ZnAl2O4 spinel: theory against experiment

Highest zone-center phonon (calculated without LO-TO splitting): calculated: r2SCAN, harmonic 781 cm⁻¹; r2SCAN+rVV10 786 cm⁻¹; DFT-LDA 774 cm⁻¹; rigid-ion Morse (force field) 959.5 cm⁻¹; r²SCAN 781 cm⁻¹; r2SCAN+D4 788 cm⁻¹; HSE 785 cm⁻¹; GGA-PBEsol 754.4 cm⁻¹; PBE0 786 cm⁻¹; PBE+D3 755 cm⁻¹; PET-OMat, harmonic, on a structure that the potential relaxed and DFT didn't 738 cm⁻¹; MACE-MPA-0 (machine-learned potential) 720.6 cm⁻¹; B3LYP 774 cm⁻¹; GGA-PBE 737 cm⁻¹ | experiment: 758 cm⁻¹ (single crystal, Raman)
Lattice thermal conductivity at 300 K: calculated: PET-MAD-S 1.6 (machine-learned potential) 25.81 W/(m K); Boltzmann equation in r2SCAN 29.18 W/(m K); r²SCAN 29 W/(m K); Boltzmann equation in the hybrid HSE06 29.5 W/(m K); Slack's formula on r2SCAN's elastic constants 16 W/(m K); PET-OMAD-S (machine-learned potential) 24.74 W/(m K); PET-OMat-S (machine-learned potential) 22.83 W/(m K); Boltzmann equation in the hybrid HSE06, by the Boltzmann equation in HSE06 29.45 W/(m K); GGA-PBEsol 28.86 W/(m K); PET-OMat-S+D3(BJ) (machine-learned potential) 26.27 W/(m K) | experiment: 27.3 W/(m K) (thermal conductivity, ceramic, 97.0% dense, xenon flash)
C11: calculated: vdW-DF3-opt2 288 GPa; AM05 288 GPa; r2SCAN+D3 310 GPa; r2SCAN+rVV10 309 GPa; r²SCAN 306 GPa; HSEsol 318 GPa; rVV10 274 GPa; GGA-PBE 273.4 GPa; DFT-LDA 314 GPa; PBE0 305 GPa; PET-OMat-S (machine-learned potential) 282.9 GPa; revPBE+D3 279 GPa; GGA-PBEsol 291 GPa; optB88-vdW 285 GPa | experiment: 295 GPa (spinel, single crystal, 298 K, Brillouin scattering)
Volume: calculated: MS2 9.4 Å³/atom; HSE 9.42 Å³/atom; r²SCAN 9.42 Å³/atom; revTPSS 9.57 Å³/atom; GGA-PBEsol 9.481 Å³/atom; r2SCAN+D3 9.33 Å³/atom; CHGNet 0.3.0 (machine-learned potential) 9.759 Å³/atom; GGA-PBE 9.764 Å³/atom; SCAN+rVV10 9.337 Å³/atom; DFT-LDA 9.188 Å³/atom; revPBE+D3 9.54 Å³/atom; r2SCANh 9.35 Å³/atom; MACE-MPA-0+D3(BJ) (machine-learned potential) 9.583 Å³/atom; PBE0 9.42 Å³/atom | experiment: 9.46 Å³/atom (diffraction); 9.44 Å³/atom (diffraction); 9.44 Å³/atom (diffraction)
Lattice constant a: calculated: MS2 8.073 Å; BEEF-vdW 8.187 Å; r²SCAN 8.079 Å; DFT-LDA 8.006 Å; r2SCANh 8.058 Å; GGA-PBE 8.177 Å; PBE0 8.079 Å; vdW-DF2 8.274 Å; GGA-PBEsol 8.098 Å; PBE+D3 8.118 Å; optB86b-vdW 8.127 Å; HSE 8.083 Å; rVV10 8.196 Å; revTPSS 8.122 Å | experiment: 8.086 Å (spinel, X-ray diffraction); 8.085 Å (gahnite, spinel, 299 K, X-ray diffraction); 8.091 Å (normal spinel, powder X-ray diffraction)
Heat capacity at 300 K: calculated: a learned potential, quasi-harmonic to first order, at constant pressure, without any electrons' part, on a structure that the potential relaxed and DFT didn't 117.6 J/(K mol ZnAl2O4); first-order quasi-harmonic phonons in HSE06 (with r2SCAN's k-mesh correction) 119.7 J/(K mol ZnAl2O4); r2SCAN, quasi-harmonic to first order, at constant pressure, with the electrons' part, if any 119.7 J/(K mol ZnAl2O4); r²SCAN 119.7 J/(K mol ZnAl2O4) | experiment: 119.36 J/(mol K) (heat capacity, 298 K); 124 J/(mol K) (heat capacity, spinel)
Static dielectric constant: calculated: BLYP 9.83; GGA-PBE 9.344; HSE06+D3 8.22; r2SCAN+D3 8.45; r2SCAN+D4 8.474; r2SCAN+D3(BJ) 8.443; HSE 8.59; r2SCANh 8.4; HSEsol 8.31; GGA-PBEsol 9.02; r²SCAN 8.6; PBE0 8.6; DFT-LDA 8.62; r2SCAN+D3(BJ)-ATM 8.496 | experiment: 8.71 (spinel, microwave frequency, transparent SPS ceramic); 8.5 (microwave dielectric measurement); 8.6 (microwave dielectric measurement)
Young's modulus: calculated: PBE0 283 GPa; AM05 267 GPa; rVV10 256 GPa; GGA-PBE 253.7 GPa; vdW-DF2 253 GPa; r²SCAN 281 GPa; PBE+D3 261 GPa; HSE 283 GPa; revPBE 247 GPa; GGA-PBEsol 265 GPa; rigid-ion Morse (force field) 232.2 GPa; SevenNet-l3i5 (machine-learned potential) 246.2 GPa; DFT-LDA 284 GPa; r2SCAN+D4 283 GPa | experiment: 282 GPa (polycrystal)
Formation energy: calculated: vdW-DF -2.786 eV/atom; MACE-MPA-0 (machine-learned potential) -2.777 eV/atom; GGA-PBE -2.63 eV/atom; GGA-PBEsol -2.702 eV/atom; optB86b-vdW -2.816 eV/atom; AM05 -2.612 eV/atom; vdW-DF2 -2.926 eV/atom; HSE -2.763 eV/atom; BEEF-vdW -2.635 eV/atom; revPBE+D3 -2.573 eV/atom; SCAN -2.931 eV/atom; r²SCAN -2.897 eV/atom; HSEsol -2.858 eV/atom; r2SCAN+D4 -2.944 eV/atom | experiment: -493.6 kcal/mol, or -3.058 eV/atom (formation enthalpy, gahnite, 298 K); -2067 kJ/mol, or -3.06 eV/atom (formation enthalpy, cubic); -2071.1 kJ/mol, or -3.0665 eV/atom (formation enthalpy, cubic, 298 K)
Grüneisen parameter at 300 K: calculated: first-order quasi-harmonic phonons in HSE06 (with r2SCAN's k-mesh correction) 1.2; r²SCAN 1.2; r2SCAN, quasi-harmonic to first order 1.2; a learned potential, quasi-harmonic to first order, on a structure that the potential relaxed and DFT didn't 1.15 | experiment: 1.39 (spinel, powder, X-ray diffraction)